Calculated properties

NiSi (C2/m)
functional: DFT-PBEsol
volume per atom: 11.8 Å³ per atom
experiment: NiSi (Pnma): volume 12.15 Å³/atom (diffraction)

Hg<sub>2</sub>MgS<sub>3</sub> (Cc)
functional: DFT-PBEsol
remark: doubtful: it relaxed to a cell whose proportions differ from the given one's by over 8%
volume per atom: 24.3 Å³ per atom

TaGeSi (I4mm)
functional: MACE-MPA-0 (machine-learned potential)
volume per atom: 15.5 Å³ per atom

Pd<sub>3</sub>YS<sub>4</sub> (Pm-3n)
functional: DFT (r2SCAN)
volume per atom: 18.6 Å³ per atom